C4H4BrN2O3Rb (#14) by r2SCAN+rVV10 => mean Bader charge (Rb) 0.89 e, mean Bader charge (C) 1.25 e, mean Bader charge (O) -1.24 e, mean Bader charge (N) -1.34 e, mean Bader charge (H) 0.32 e, mean Bader charge (Br) -0.77 e
wurtzite AlN (P63mc), Sn on Al's site, in the growth that favours it most by r2SCAN with HSE06 band edges => formation energy with Fermi level at valence band top (charge +1) -0.68 eV, formation energy with Fermi level at valence band top (charge 0) 4.05 eV, formation energy with Fermi level at valence band top (charge -1) 8.49 eV, formation energy with Fermi level at valence band top (charge -2) 14.45 eV, formation energy with Fermi level at valence band top (charge -3) 20.59 eV
Zn4P6ON12 (#217) by DFT-r2SCAN => electrons per atom (filled shells, Zn 3d) 10, band centre from the valence band top (filled shells, Zn 3d) -5.11 eV, electrons per atom (filled shells, P 3p) 1.4, band centre from the valence band top (filled shells, P 3p) -6.69 eV, electrons per atom (filled shells, O 2p) 5.3, band centre from the valence band top (filled shells, O 2p) -3.12 eV
Pt5Pd2Ni (#139) by DFT-r2SCAN => volume 14.7 Å³ per atom
BaGe2 (P-3m1), (11-22) surface by DFT-r2SCAN => surface energy 0.52 J/m²
C5H14AsF3O2P2 (#2) by r2SCAN+rVV10 shifted to the HSE06 gap => refractive index at 589 nm (at 29° from a) 1.62, refractive index at 589 nm (at 39° from b) 1.65, refractive index at 589 nm (at 23° from c) 1.66
Mo5Ta2 (#166) by AM05 => volume 15.8 Å³ per atom
Sr6Rh5O15 (R32) by DFT-r2SCAN => energy above hull 0.0 meV/atom, cohesive energy 5.09 eV/atom, density 6.03 g/cm³
VPtSe4 (#8) by r2SCAN+rVV10 => field gradient Vzz (V) 3.70 ×10²¹ V/m², field gradient's asymmetry (V) 0.26, quadrupole coupling size (V) 4.65 MHz, highest NQR line (V) 0.989 MHz
Ga3LaCa (#63) by DFT-r2SCAN => wavelength (dip in reflectance) 690 nm, reflectance (dip in reflectance) 45 %
Al0.9375Ga0.0625As0.875P0.125/Ga0.25In0.75P heterostructure grown on Al0.125Ga0.875As(001) by HSE06 + spin-orbit coupling => electron barrier from the first layer into the second -0.187 eV, hole barrier from the first layer into the second -0.161 eV, calculated first layer's gap 1.961 eV, calculated second layer's gap 1.613 eV
In2Ca5Sb2P4 (#55) by DFT-r2SCAN => density 3.97 g/cm³, energy above competing phases 26 meV/atom, cohesive energy 3.62 eV/atom
Zn2CdS3 (#9), self-trapped hole (STH) by DFT-r2SCAN (remark: no self-trapped carrier was found) => trapping energy 0.00 eV
calcium zirconate (#148) by HSE06, on the structure from r2SCAN => electronic permittivity in HSE06 3.62
CdMgRb2F6 (#225) by DFT-HSE06 => calculated least direct gap 7.38 eV, calculated band gap with spin-orbit coupling 7.37 eV
KCoSe2 (R3m) by r2SCAN+rVV10 => energy of formation -0.71 eV per atom
PdRb2CsF5 (#127) by DFT-r2SCAN => bulk modulus 29 GPa
ordered Hg0.5Zn0.5Te (#115) by GW (G₀W₀@r2SCAN) => calculated least direct gap 1.04 eV, quasiparticle weight at valence top 0.75, quasiparticle weight at conduction bottom 0.77, calculated band gap with spin-orbit coupling 0.79 eV, calculated least direct gap with spin-orbit coupling 0.79 eV
ordered Hg0.5Cd0.5Te (#55) by HSE06+D3 => volume 32.7 Å³ per atom
Ag (110)/Ag2BaGeS4 (110) stack, lattice match 2 by r2SCAN+rVV10 => shortest distance across 2.50 Å, interface dipole -0.00195 eV
BaAgRhCl6 (P312) by r2SCAN+rVV10 => distance to the next valence band 0.01 eV
Zn2SrSb2 (#164), hole carriers by HSE06 + spin-orbit coupling => Seebeck coefficient at 900 K (doping 1e+18 per cm³) -76 μV/K, Seebeck coefficient at 900 K (doping 1e+19 per cm³) 14 μV/K, Seebeck coefficient at 900 K (doping 1e+20 per cm³) 136 μV/K
ZnSiP (#12), hole carriers by r2SCAN + spin-orbit coupling (remark: The undoped crystal's own electrons and holes change the coefficient by 10 μV/K or more up to 10¹⁹ per cm³ at 300 K, up to 10²⁰ at 600 K and up to 10²⁰ at 900 K, and the second set's often at heavier doping and lower temperature too. Those values, of which some even have their sign reversed, hang on the overlap, and on giving electrons and holes the same relaxation time. r2SCAN can close a real gap. HSE06 gives these bands a gap of 0.37 eV) => Seebeck coefficient at 600 K (doping 1e+18 per cm³) -17 μV/K, Seebeck coefficient at 600 K (doping 1e+19 per cm³) 18 μV/K, Seebeck coefficient at 600 K (doping 1e+20 per cm³) 105 μV/K, Seebeck coefficient at 600 K (doping 1e+21 per cm³) 52 μV/K
Al3CuTi2 (#194), neutral antisite Ti on the Al sublattice (Ti_{Al}), supercell of 36 atoms by PBEsol+DMFT => largest lasting moment of a d shell in the paramagnet 0.439 μB, largest instantaneous moment of a d shell 1.697 μB
ordered Cd0.25Zn0.75Se (#121) by DFT-r2SCAN => net moment 0.00 μB per atom
Fe17Tb2C2 (#12) by DFT-r2SCAN => shear modulus 82 GPa, Young's modulus 207 GPa
Rb2I3BrF2 (I4mm) by N12 => lowest optical phonon at the zone centre (negative if imaginary) 26.97 cm⁻¹
BiBaF5 (#57) by DFT-HSE06 => calculated band gap 6.90 eV
Ba3MgSn2 (Ibam) by DFT-r2SCAN => energy above hull 82 meV/atom, cohesive energy 3.04 eV/atom, density 4.60 g/cm³, formation energy with spin-orbit coupling -0.654 eV/atom
Sr4AsS2Cl (#139) by r2SCAN+rVV10 => energy above hull 16 meV/atom, cohesive energy 4.52 eV/atom, density 3.82 g/cm³
Ba2Mn3Sb2O2 (I4/mmm), (103) surface, ending in MnO over BaMn by DFT-r2SCAN => work function 2.65 eV
GeO2 (Ama2) by DFT-r2SCAN => shear modulus 20.7 GPa, Young's modulus 50.8 GPa, Poisson ratio 0.22, density 3.56 g/cm³, hydrostatic bulk modulus 29.9 GPa, universal anisotropy index 0.33 [measured: GeO2 (P42/mnm): bulk modulus 259 GPa (single crystal, ultrasonics); GeO2 (amorphous): Poisson's ratio 0.192; GeO2 (amorphous, vitreous): shear modulus 18.1 GPa (298 K), Young's modulus 43.3 GPa (298 K); GeO2 (tetragonal, P42/mnm): density 6.239 g/cm³ (298 K)]